{"formula": "CoNi₂", "case": "(001)-cut slab, approximately 12 Å thick, {111} in cubic notation", "xc": "PBEsol+DMFT", "linear specific heat coefficient γ [mJ/(mol K²)]": 83.67}
{"formula": "VRhNiZn (110) surface", "sg": "P4mm", "case": "5.7 Å slab", "xc": "PBEsol+DMFT", "linear specific heat coefficient γ [mJ/(mol K²)]": 10.840}
{"formula": "MgPdSn₂", "sg": "P2₁/m", "xc": "r2SCAN", "E_hull [meV/atom]": 90, "crystal binding energy relative to isolated atoms [eV/atom]": 3.40, "DOS at EF [per eV per atom]": 0.31, "bare Sommerfeld coefficient [mJ/(mol K²)]": 2.92, "crystallographic density Dx [g/cm3]": 7.09, "spin-orbit-corrected formation energy per atom [eV/atom]": -0.318}
{"formula": "filled skutterudite LaRu₄As₁₂", "xc": "r2SCAN", "E_hull [meV/atom]": 0.0, "crystal binding energy relative to isolated atoms [eV/atom]": 4.30, "DOS at EF [per eV per atom]": 0.40, "bare Sommerfeld coefficient [mJ/(mol K²)]": 16.0, "crystallographic density Dx [g/cm3]": 7.68}
{"formula": "Ti4Te5S3", "sg": "Cm", "case": "on the lattice of Hf4Te5S3", "xc": "PBEsol+DMFT", "remark": "doubtful: the cells may differ in a second way, such as a distortion that only some of them made, so their differences needn't come from the stated change", "linear specific heat coefficient γ [mJ/(mol K²)]": 4.80}
{"formula": "tau-MnAl", "xc": "r2SCAN, harmonic, at constant volume", "lattice specific heat at 298 K in the harmonic approximation (r2SCAN) [J/(mol K)]": 44.4}
{"formula": "NbMo₃S₇Se", "sg": "Cm", "xc": "PBEsol+DMFT", "linear specific heat coefficient γ [mJ/(mol K²)]": 7.07}
{"formula": "amorphous Hf46Zr29Ba25 oxide", "xc": "r2SCAN+rVV10", "remark": "a learned potential made the glass", "S_vib(300 K) [k_B per atom]": 2.72, "zero-point energy per atom [meV/atom]": 62.0}
{"formula": "amorphous Ni50B30Ta20", "xc": "r2SCAN", "remark": "a learned potential made the glass", "electronic density of states at the Fermi energy [per eV per atom]": 0.55, "band-structure Sommerfeld coefficient γ_band [×10⁻⁴ k_B/K per atom]": 1.6}
{"formula": "D0c Pt₃Al", "xc": "r2SCAN", "E_hull [meV/atom]": 0.0, "crystal binding energy relative to isolated atoms [eV/atom]": 5.89, "DOS at EF [per eV per atom]": 0.48, "bare Sommerfeld coefficient [mJ/(mol K²)]": 4.52, "crystallographic density Dx [g/cm3]": 17.23, "spin-orbit-corrected formation energy per atom [eV/atom]": -0.700, "experiment": "Pt3Al (P4/mbm): formation enthalpy = -280 kJ/mol (quoted from the de Boer 1988 and Pretorius 1991 compilations); Pt3Al (phase not stated): density = 17.453 g/cm³ (X-ray)"}
{"formula": "CeAc₂CrO₆", "sg": "Fm3̄m", "xc": "r2SCAN+U", "E_hull [meV/atom]": 243, "DOS at EF [per eV per atom]": 0.17, "bare Sommerfeld coefficient [mJ/(mol K²)]": 4.1, "crystallographic density Dx [g/cm3]": 8.32, "density of states at the Fermi energy including spin-orbit interaction [per eV per atom]": 0.18}
{"formula": "AlAsTe", "sg": "Pca2₁", "xc": "r2SCAN", "entropy of lattice vibrations at 50 K [J/(mol K)]": 10.2, "entropy of lattice vibrations at 100 K [J/(mol K)]": 33.3, "entropy of lattice vibrations at 200 K [J/(mol K)]": 72.6, "entropy of lattice vibrations at 298 K [J/(mol K)]": 99.6, "entropy of lattice vibrations at 600 K [J/(mol K)]": 150.0, "entropy of lattice vibrations at 1000 K [J/(mol K)]": 187.8}